According to r2SCAN+rVV10, a-Hf0.47Ti0.29Lu0.24O1.88 (remark: a learned potential made the glass; this method failed its lab check; its conductivities tend to be low) has a diffuson thermal conductivity (Allen-Feldman) at 300 K of 0.832 W/mK and a thermal diffusivity κ/(ρc) at 300 K of 0.324 mm²/s.
According to r2SCAN+rVV10, tetragonal Sr8Bi5Cl in I-4 has an energy above hull (E_hull) of 43 meV atom⁻¹, a cohesive energy of the solid of 3.43 eV atom⁻¹, a crystallographic density Dx of 5.82 g/cm³ and a formation energy with SOC of -1.298 eV atom⁻¹.
At the r2SCAN+U level, monoclinic Sr6FeIr2O12 in C2/m (at 300 K) (remark: metallic, and in good metals electrons carry most of the heat; the lattice part leaves out scattering by electrons, so may be too high) shows a lattice thermal conductivity along the a axis of 2.4 W/mK, a phonon thermal conductivity along b of 3.2 W/mK and a LTC along the c-axis of 2.8 W/mK.
At the r2SCAN+rVV10 level, Ra2GeTe2Se2 in P21/m shows a 4s orbital population per Ge atom (occupied states) of 1.3, a Ge 4s-band center vs. VBM (occupied states) of -9.36 eV, a 4p orbital population per Ge atom (occupied states) of 2.4, a 5s orbital population per Te atom (occupied states) of 1.8, a Te 5s-band center vs. VBM (occupied states) of -10.16 eV and a 5p orbital population per Te atom (occupied states) of 4.9.
At the rVV10 level, triclinic C3S8 in P-1 (at 6 GPa) shows a mean atomic volume of 16.8 Å³/atom. In the lab, C3S8 (P-1) at ambient pressure shows a volume of 20.98 Å³/atom (diffraction).
At the r²SCAN level, orthorhombic V12FeGa3 in Pmmm shows an EFG Vzz (Fe) of 0.23 ×10²¹ V/m² and an EFG asymmetry parameter η at the Fe site of 0.24.
According to r²SCAN, orthorhombic TaNbGe in Pnma has a formation energy per atom of -0.47 eV atom⁻¹.
According to r2SCAN with HSE06 band edges, interstitial Ti in beta-Ga2O3 in C2/m (in the growth that favours it most) (remark: further charges may be stable) has a ΔEf(q = 0) with the Fermi energy at the VBM of 6.38 eV.
At the HSE06 + SOC level, hole carriers in tetragonal Ba3Cu2Sc2O5S2 in I4/mmm shows a S (900 K, doping 1e+18 cm⁻³) of 699 uV/K, a S (900 K, doping 1e+19 cm⁻³) of 500 uV/K, a S (900 K, doping 1e+20 cm⁻³) of 302 uV/K and a S (900 K, doping 1e+21 cm⁻³) of 114 uV/K.
According to r2SCAN+rVV10 shifted to the HSE06 gap, monoclinic ZnAl2Te2Se2 in C2 has a calculated absorption onset energy minus bandgap of 0.41 eV, a photon energy at which the direct absorption coefficient reaches 10 μm⁻¹ of 3.51 eV, an α at 589 nm (direct transitions only) of 0.00 per μm and a theoretical maximum power conversion efficiency of a 0.5 μm thick solar cell from direct absorption of 7.9 %.
At the r2SCANh level, rhombohedral CdS (cadmium sulfide) in R3m (at 6 GPa) shows a calculated lowest direct band-gap energy E_dir of 2.392 eV. Experiment gives CdS (P63mc) at ambient pressure a band gap of 2.5 eV.
According to PET-OMAD-S (machine-learned potential), trigonal InAl3N2As2 in P3m1 has a min. optical phonon freq. at Γ (imag. as negative) of 52.22 cm-1.
At the r²SCAN level, β-boron oxide shows an energy above hull (E_hull) of 11 meV atom⁻¹, a cohesive energy of the solid of 6.71 eV atom⁻¹ and a crystallographic density Dx of 3.10 g/cm³. Experiment gives it a density of 3.11 g/cm³ (B2O3-II). Experiment gives B2O3 (phase not stated) a cohesive energy of 748.81 kcal/mol (single crystal, 0 K).
According to PBEsol0, trigonal CdZn5Se2Te4 in P3m1 has a calculated Eg of 1.76 eV.
According to r2SCAN+rVV10, monoclinic Tl2PbHfSe4 in C2/c has an elastic stiffness constant C11 of 73.5 GPa, an elastic stiffness constant C12 of 22.8 GPa, an elastic stiffness constant C13 of 32.7 GPa, an elastic stiffness constant C22 of 82.7 GPa, an elastic stiffness constant C23 of 34.1 GPa and an elastic stiffness constant C33 of 63.0 GPa.
At the r2SCAN+rVV10 level, tetragonal La2CoGaSb in P4/mmm shows a Fermi-level DOS projected onto Sb 5p orbitals (per eV per Sb atom) of 0.14.